{"formula": "Sc2IrPdIn4", "sg": "No. 38", "xc": "DFT-r2SCAN", "energy above the hull (EAH) [meV per atom]": 58, "atomisation energy per atom [eV atom⁻¹]": 4.21, "DOS(E_F) [per eV per atom]": 0.51, "bare Sommerfeld coefficient [mJ/(mol K²)]": 9.60, "density [g/cm³]": 8.59, "formation energy with SOC [eV atom⁻¹]": -0.596}
{"formula": "B1-MoN", "sg": "Fm-3m", "xc": "PBEsol+DMFT", "Sommerfeld coefficient γ [mJ/(mol K²)]": 5.302}
{"formula": "Ce2RuZn4", "sg": "No. 129", "xc": "DFT-r2SCAN", "energy above the hull (EAH) [meV per atom]": 0.0, "atomisation energy per atom [eV atom⁻¹]": 3.30, "DOS(E_F) [per eV per atom]": 0.70, "bare Sommerfeld coefficient [mJ/(mol K²)]": 11.48, "density [g/cm³]": 8.10}
{"formula": "Co4CN", "sg": "No. 43", "xc": "PBEsol+DMFT", "Sommerfeld coefficient γ [mJ/(mol K²)]": 17.832}
{"formula": "BiMnSe2I", "sg": "C2/m", "xc": "r²SCAN+rVV10", "isochoric heat capacity C_V at T = 50 K [J/(mol K)]": 62.5, "isochoric heat capacity C_V at T = 100 K [J/(mol K)]": 99.5, "isochoric heat capacity C_V at T = 200 K [J/(mol K)]": 117.5, "isochoric heat capacity C_V at T = 298 K [J/(mol K)]": 121.5, "isochoric heat capacity C_V at T = 600 K [J/(mol K)]": 124.0, "isochoric heat capacity C_V at T = 1000 K [J/(mol K)]": 124.5}
{"formula": "Mg4Cu5Zn", "sg": "No. 123", "xc": "DFT-r2SCAN", "energy above the hull (EAH) [meV per atom]": 77, "atomisation energy per atom [eV atom⁻¹]": 2.85, "DOS(E_F) [per eV per atom]": 0.27, "bare Sommerfeld coefficient [mJ/(mol K²)]": 6.4, "density [g/cm³]": 5.46}
{"formula": "Na3AlAs2", "sg": "No. 72", "xc": "DFT-r2SCAN", "lattice vibrational entropy at 50 K [J/(mol K)]": 25.2, "lattice vibrational entropy at 100 K [J/(mol K)]": 75.6, "lattice vibrational entropy at 200 K [J/(mol K)]": 156.0, "lattice vibrational entropy at 298 K [J/(mol K)]": 210.6, "lattice vibrational entropy at 600 K [J/(mol K)]": 312.0, "lattice vibrational entropy at 1000 K [J/(mol K)]": 387.6}
{"formula": "Ag4Zn5", "sg": "I4/mmm", "xc": "DFT-r2SCAN", "energy above the hull (EAH) [meV per atom]": 26, "atomisation energy per atom [eV atom⁻¹]": 2.12, "DOS(E_F) [per eV per atom]": 0.24, "bare Sommerfeld coefficient [mJ/(mol K²)]": 5.22, "density [g/cm³]": 9.07}
{"formula": "Ti2Co", "sg": "No. 227", "case": "u: 6.6, double counting: fixed, bands: pbesol, kelvin: 600", "xc": "PBEsol+DMFT at 600 K with U = 6.6 eV and a fixed double counting, paramagnetic", "DMFT-calculated electronic gap of the paramagnet [eV]": 0.0, "effective mass enhancement from dynamical mean-field theory": 1.35, "DMFT Sommerfeld coefficient per mole of formula units [mJ/(mol K²)]": 13.6, "largest long-lived local moment along one axis in paramagnetic DMFT [μ_B]": 0.25, "maximum instantaneous local moment along a single axis (DMFT) [μ_B]": 1.68, "experiment": "Ti2Co (Fd-3m): band gap = 0 eV (a metal, no gap), Sommerfeld coefficient = 5.85 mJ/(mol K²) (by heat capacity, on a single crystal)"}
{"formula": "ZrZn8", "sg": "No. 139", "xc": "DFT-r2SCAN", "energy above the hull (EAH) [meV per atom]": 86, "atomisation energy per atom [eV atom⁻¹]": 2.05, "DOS(E_F) [per eV per atom]": 0.35, "bare Sommerfeld coefficient [mJ/(mol K²)]": 7.38, "density [g/cm³]": 7.49}
{"formula": "AcNiSi3", "sg": "No. 107", "xc": "DFT-r2SCAN", "energy above the hull (EAH) [meV per atom]": 0.0, "atomisation energy per atom [eV atom⁻¹]": 5.02, "DOS(E_F) [per eV per atom]": 0.22, "bare Sommerfeld coefficient [mJ/(mol K²)]": 2.55, "density [g/cm³]": 6.84, "formation energy with SOC [eV atom⁻¹]": -0.579}
{"formula": "orthorhombic SrSnO3", "sg": "No. 62", "xc": "DFT-r2SCAN", "lattice vibrational entropy at 50 K [J/(mol K)]": 7.0, "lattice vibrational entropy at 100 K [J/(mol K)]": 29.0, "lattice vibrational entropy at 200 K [J/(mol K)]": 75.0, "lattice vibrational entropy at 298 K [J/(mol K)]": 112.0, "lattice vibrational entropy at 600 K [J/(mol K)]": 189.0, "lattice vibrational entropy at 1000 K [J/(mol K)]": 250.5}
{"formula": "Y3RhAu", "sg": "No. 14", "xc": "DFT-r2SCAN", "energy above the hull (EAH) [meV per atom]": 32, "atomisation energy per atom [eV atom⁻¹]": 5.00, "DOS(E_F) [per eV per atom]": 0.73, "bare Sommerfeld coefficient [mJ/(mol K²)]": 8.60, "density [g/cm³]": 7.45, "formation energy with SOC [eV atom⁻¹]": -0.773}
{"formula": "BaSrCu3O5", "sg": "Amm2", "case": "-2% biaxial strain in the (001) plane", "xc": "PBEsol+DMFT", "Sommerfeld coefficient γ [mJ/(mol K²)]": 9.68}
{"formula": "ZnPt4Ni2Pd2", "sg": "No. 44", "xc": "PBEsol+DMFT", "Sommerfeld coefficient γ [mJ/(mol K²)]": 43.110}
{"formula": "CoNi4Cu3", "sg": "No. 35", "xc": "PBEsol+DMFT", "Sommerfeld coefficient γ [mJ/(mol K²)]": 113.52}